DFT results

G₀W₀@r2SCAN predicts that ZnTe [F-43m] has a G₀W₀ onset energy for fast impact ionization by hot electrons of 6.4 eV, a calculated G₀W₀ bandgap Eg entering the impact ionisation rates of 2.54 eV, an onset of fast hole impact ionization (II) in one-shot GW of 11.0 eV and a G0W0 electron lifetime at 15 eV above the CBM of 0.57 fs. Measurements on ZnTe (F-43m) find a band gap of 2.26 eV (cubic, 300 K).
r2SCAN+U predicts that BaNi2Sc8O15 [Cmc21] has a conduction-band effective mass along c of 18 m_0, a me* along b of 36 m_0 and an electron m* (∥ a) of 44 m_0.
r2SCAN+rVV10 gives Y4SnBiSe2 [P2/m] an optical absorption per unit volume of a small spherical particle in water between 400 and 700 nm of 15 μm²/μm³ and an optical absorption per unit volume of a small spherical particle in water between 700 and 1350 nm of 7.9 μm²/μm³.
r2SCAN gives NiPt(CN)6 [Fm-3m] a magnitude of the spin contribution to the nickel magnetic moment in the presence of SOC of 1.69 μ_B.
r2SCAN shifted to the HSE06 gap gives Ba4CaTi5O15 [P4/mmm] a photon energy at which the direct absorption coefficient reaches 1 μm⁻¹ of 3.41 eV, a calculated energy difference ΔE (absorption onset minus band gap) of 0.21 eV, a photon energy at which the direct absorption coefficient reaches 10 μm⁻¹ of 3.85 eV, an α at 589 nm (direct transitions only) of 0.00 per μm and an ideal PCE at 0.5 μm absorber thickness (direct transitions only) of 1.5 %.
r2SCAN+rVV10 gives TlAsO2 [Cc] a mean Bader atomic volume of thallium of 27.6 Å^3, a mean Bader atomic volume of arsenic of 17.7 Å^3 and a mean Bader atomic volume of oxygen of 14.0 Å^3.
BEEF-vdW predicts that B2 ZrCo [Pm-3m] has an E_f of -0.31 eV/atom. Measurements on it find a formation enthalpy of -71.6 kJ/mol (298 K, direct synthesis calorimetry).
HSE06 gives K2LiCeCl6 [P21/c] a magnitude of the largest Ce magnetic moment within atomic spheres of 0.98 μ_B.